{"formula": "Sc5Ni4Al", "sg": "P4/mmm", "xc": "DFT (r2SCAN)", "electric field gradient Vzz at Al [×10²¹ V/m²]": -0.97, "EFG asymmetry parameter η at the Al site": 0.00, "Al NQCC (absolute value) [MHz]": 3.44, "highest Al NQR frequency [MHz]": 1.03}
{"formula": "C12H6F4", "sg": "P-1, No. 2", "xc": "r²SCAN+rVV10", "ΔE_hull [meV/atom]": 440, "E_coh [eV/atom]": 5.20, "crystal density [g/cm3]": 1.67}
{"formula": "GdSi", "sg": "Pnma, No. 62", "xc": "r²SCANh", "remark": "in its own antiferromagnetic order", "magnetization M [Bohr magnetons per atom]": 0.00, "measured": "saturation moment per atom 3.65 μB (single crystal, in a saturating field, 4.2 K, pulsed-field magnetization up to 40 T)"}
{"formula": "Ag2CdSiSe2S2", "sg": "C2, No. 5", "xc": "DFT (r2SCAN)", "remark": "signs depend on the cell's orientation", "ionic contribution to the Pockels coefficient r43 [pm/V]": 1.19, "ionic contribution to the Pockels coefficient r32 [pm/V]": 1.17, "ionic contribution to the Pockels coefficient r52 [pm/V]": 1.19, "ionic contribution to the Pockels coefficient r63 [pm/V]": 0.92, "ionic contribution to the Pockels coefficient r12 [pm/V]": -1.50, "ionic contribution to the Pockels coefficient r41 [pm/V]": 0.43}
{"formula": "ordered Ga1.75Al0.25O3", "sg": "P-1, No. 2", "case": "conduction-band electrons", "xc": "HSE06 with spin–orbit coupling", "thermoelectric power at 900 K and a carrier density of 1e+18 cm⁻³ [μV/K]": -478, "thermoelectric power at 900 K and a carrier density of 1e+19 cm⁻³ [μV/K]": -283, "thermoelectric power at 900 K and a carrier density of 1e+20 cm⁻³ [μV/K]": -114}
{"formula": "VGa3", "sg": "I4/mmm, No. 139", "xc": "DFT (r2SCAN)", "V-3d N(EF) per eV per V atom": 0.67, "Ga-4s N(EF) per eV per Ga atom": 0.001, "Ga-4p N(EF) per eV per Ga atom": 0.018}
{"formula": "Sr5Ca3Si4", "sg": "Pm", "xc": "HSE06 with spin–orbit coupling", "intrinsic carrier concentration at 600 K [cm⁻³]": 1.6e+16, "intrinsic carrier concentration at 900 K [cm⁻³]": 5.5e+17}
{"formula": "chalcopyrite BeGeP2", "case": "substitutional C on the P site (C_P), under the most favorable growth conditions for the defect", "xc": "r²SCAN with HSE06 band edges", "formation energy with the Fermi level at midgap [eV]": 1.89}
{"formula": "Hf2RhAl3", "sg": "P6_3/mmc, No. 194", "xc": "DFT (r2SCAN)", "volume per atom [Å^3/atom]": 16.7}
{"formula": "PtInTe", "sg": "Pca21", "xc": "DFT (r2SCAN)", "volume per atom [Å^3/atom]": 23.6}
{"formula": "ScIr2Ga7", "sg": "I4/mmm, No. 139", "xc": "DFT (r2SCAN)", "N(EF) including spin-orbit coupling [per eV per atom]": 0.43}
{"formula": "NiCu3", "sg": "P63/mmc", "xc": "DFT (r2SCAN)", "interband ε2 at 3 eV": 9.9, "interband ε2 at 5 eV": 6.9}
{"formula": "NaSrCd2GeBi", "sg": "P2_1/m, No. 11", "xc": "r²SCAN+rVV10", "shear modulus [GPa]": 22, "elastic modulus (E) [GPa]": 56}
{"formula": "LuBiO4", "sg": "P2/c", "case": "(001) surface, 10.8 Å film", "xc": "DFT (r2SCAN)", "surface IP [eV]": 7.56}
{"formula": "rock salt GeTe", "case": "p-type carriers", "xc": "HSE06 with spin–orbit coupling", "thermoelectric power at 900 K and a carrier density of 1e+18 cm⁻³ [μV/K]": 101, "thermoelectric power at 900 K and a carrier density of 1e+19 cm⁻³ [μV/K]": 224, "thermoelectric power at 900 K and a carrier density of 1e+20 cm⁻³ [μV/K]": 256, "thermoelectric power at 900 K and a carrier density of 1e+21 cm⁻³ [μV/K]": 115}
{"formula": "WSi2 (001) (I4/mmm)/ZnSnSb2 (100) (I-42d) junction", "xc": "r²SCAN+rVV10", "remark": "this method failed a lab check: work of separation", "work of separation W_sep [J/m^2]": 1.52}